First-principles data

* La₂Ti₃O₉ [C2/m], p-type carriers: r²SCAN + spin-orbit coupling Seebeck coefficient at 900 K (doping 1e+18 per cm³) 822 μV/K, Seebeck coefficient at 900 K (doping 1e+19 per cm³) 624 μV/K, Seebeck coefficient at 900 K (doping 1e+20 per cm³) 426 μV/K, Seebeck coefficient at 900 K (doping 1e+21 per cm³) 229 μV/K
* RbReCl₆ [R3̄]: r²SCAN+rVV10 plasma frequency 0.87 eV, rms Fermi velocity 1.41 ×10⁵ m/s, resistivity times mean free path 97.4 ×10⁻¹⁶ Ω m², lowest plasma frequency 0.67 eV, highest plasma frequency 0.95 eV, resistivity times mean free path along best axis 81.8 ×10⁻¹⁶ Ω m²
* YNi6As4 [P-6m2]: DFT-r2SCAN colour CIELAB (L*) 73, colour CIELAB (a*) 0.00, colour CIELAB (b*) 3, colour CIELAB (C*) 3
* corundum-type Ti₂O₃, (112̄0) slab: DFT-PBEsol surface energy 1.43 J/m²
* YAg₂IO₆ [R3̄]: DFT-r2SCAN energy above hull 8 meV/atom, cohesive energy 4.03 eV/atom, density 6.74 g/cm³, formation energy with spin-orbit coupling -1.202 eV/atom
* Sr₂PN₃ [Cmce]: DFT-r2SCAN electrons per atom (filled shells, P 3p) 1.4, band centre from the valence band top (filled shells, P 3p) -5.84 eV, electrons per atom (filled shells, N 2p) 4.6, band centre from the valence band top (filled shells, N 2p) -2.49 eV
* Bi₂TeSe₂ [R3̄m]: HSE06+D3 calculated least direct gap 0.16 eV, density 8.11 g/cm³, energy above competing phases 5 meV/atom; vs experimental value: Bi2TeSe2 (tetradymite structure, R-3m): density 7.94 g/cm³ (from X-ray cell); Bi2TeSe2 (alloy, R-3m): band gap 0.25 eV (ARPES at 10-80 K)
* PdRe2O8 [P-3]: r²SCAN+rVV10 shifted to the HSE06 gap refractive index at 589 nm (across c) 2.12, refractive index at 589 nm (along c) 2.09
* SiAs₂S₅ [P2₁/c]: r²SCAN+rVV10 volume 24.2 Å³ per atom
* Co₃NiAlSi₃ [R3]: DFT-r2SCAN shear modulus 123 GPa, Young's modulus 311 GPa
* Cs2CoAt4 [P21/m]: r²SCAN+rVV10 energy above hull 0.0 meV/atom, density 5.81 g/cm³, formation energy with spin-orbit coupling -0.854 eV/atom
* Ba3CaPd2O6 [C2]: DFT-PBEsol formation energy -2.10 eV per atom